Computed values

* KIn3S5 (space group C2/m, #12): r2SCAN with spin–orbit coupling spin-orbit-induced spin splitting in the valence band 0.00 meV, valence-band spin-splitting coefficient α 0.00 eV Å, spin splitting ΔCB 0.00 meV, linear spin-splitting coefficient of the conduction band 0.00 eV Å
* Y3FeO6 (space group Cmc21, #36): r2SCAN+U largest phonon frequency in the Brillouin zone 680 cm⁻¹, highest LO phonon frequency at Γ 673 cm⁻¹, phonon band centre 333 cm⁻¹, Debye temperature from the mean phonon frequency 640 K, largest phonon DOS gap 17 cm⁻¹, ZPVE 62.0 meV atom⁻¹
* cubic Rb2Te(111) covered by fcc Au(111): r2SCAN+rVV10 shortest film–substrate distance 2.93 Å, interface dipole potential step ΔV 3.24 eV
* Ta2VRu5B2 (space group P4/mbm, #127): r²SCAN elastic shear modulus 170 GPa, E 429 GPa, Poisson's ratio 0.27, ρ 12.3 g/cc, K 305 GPa, AU 0.05
* N (space group Cmcm), +3% uniaxial strain along [010]: TM calculated minimum direct band gap 7.612 eV; vs experiment: N2 (Pa-3): optical gap 8.5 eV (film, 6 K, VUV absorption)
* trigonal Nd2O2Se(01-11) covered by L12 ThRh3(100): r2SCAN+rVV10 (remark: this method failed a lab check: work of separation) ideal work of separation 1.83 J m-2
* (10-10)-oriented KBiS2 surface (space group P-3m1, #164), film thickness 14.0 Å: MS1 VBM depth below vacuum 5.1 eV
* Sr3GeSe4 (space group Pmn21, #31): r2SCAN+rVV10 and r2SCAN C44 15.3 GPa, C55 9.7 GPa, C66 13.6 GPa
* (001)-oriented CaNi4Sn6 surface (space group I-42m, #121), film thickness 4.7 Å: GAM mean density of states in a window of roughly ±0.2 eV centred on EF 0.677 states/eV per atom
* Sc2Te3 (space group P21/m, #11), at a temperature of 600 K: r2SCAN+rVV10 κph 1.7 W m-1 K-1, lattice thermal conductivity κl in the absence of isotopic disorder 1.7 W m-1 K-1, phonon thermal conductivity for a grain size of 100 nm 1.3 W m-1 K-1, thermal diffusivity of the lattice 1.2 mm²/s, ρc_v 1.37 MJ/(m³ K), specific-heat-weighted anharmonic phonon linewidth in percent of frequency 3.6
* RhPt2Sn (space group P4/mmm, #123), +2.4% strain along the [110] axis, no transverse cell relaxation: HSE lowest optical phonon frequency at Γ (imaginary shown as negative) 101.0 cm⁻¹
* BaAu2GeSe2S2 (space group C2): r2SCAN and r2SCAN+rVV10 (remark: signs depend on the cell's orientation) electro-optical coefficient r61 4.89 pm/V, electro-optical coefficient r63 -4.20 pm/V, electro-optical coefficient r43 -4.11 pm/V, electro-optical coefficient r32 -1.83 pm/V, electro-optical coefficient r22 1.69 pm/V, electro-optical coefficient r52 -1.47 pm/V
* AgHg2GaS4 (space group I-42m, #121), gallium-on-mercury antisite defect (GaHg), defect formation energy minimized over growth conditions: r2SCAN with HSE06 band edges midgap formation energy -0.32 eV
* Li4P2S6 (space group P-3m1), S vacancy, site 6i at 0.44 0.56 0.75: HSE double donor level (+2/+1) above Ev 0.24 eV, double donor level (+2/+1) below Ec 3.48 eV, donor level (+1/0) above Ev 0.53 eV, donor level (+1/0) below Ec 3.19 eV
* PbThMo10Re2Se4S12 (space group P-1, #2): r²SCAN bulk modulus B0 91 GPa
* LaY2Ga4 (space group Immm, #71): r²SCAN interband contribution to ε2 at 0.5 eV 33, interband contribution to ε2 at 0.75 eV 30, interband contribution to ε2 at 1 eV 22, interband contribution to ε2 at 1.25 eV 21, interband contribution to ε2 at 1.5 eV 24, interband contribution to ε2 at 2 eV 13
* CsK2RuCl8 (space group P2/m, #10): r2SCAN+rVV10 spontaneous magnetization 0.003 T, electron spin polarisation at εF -17 %
* K2LaPmTe4 (space group P2/m, #10): r2SCAN+rVV10 conduction-band effective mass at 7° from the a axis 0.50 m_0, electron effective mass along the b axis 0.51 m_0, electron effective mass me* at 7° from the (001) normal 0.75 m_0
* KTlIn2Se4 (space group P4/mcc, #124): HSE calculated band gap 2.6 eV
* Ba2Pd3In6 (space group P-62m, #189): r²SCAN real permittivity ε′ at 633 nm -9.9, optical dielectric constant (imaginary part, 633 nm) 16
* Ca3C3Se (space group Cmmm, #65): r²SCAN ΔE_hull 132 meV atom⁻¹, cohesive energy (E_coh) 5.25 eV per atom, ρ 2.65 g/cc
* CoInGaO4 (space group Imma, #74), at a temperature of 300 K: r2SCAN+U phononic part of the thermal conductivity for heat flow along the crystallographic a axis 22 W m-1 K-1, lattice thermal conductivity along [010] 22 W m-1 K-1, lattice thermal conductivity along [001] 22 W m-1 K-1
* spinel ZnCo2S4, neutral zinc vacancy defect (VZn): r²SCAN vacancy-induced change in total magnetic moment 1.53 μ_B
* Ra2SeS (space group R-3m): r2SCAN+rVV10 energy separation between the two highest valence bands 0.00 eV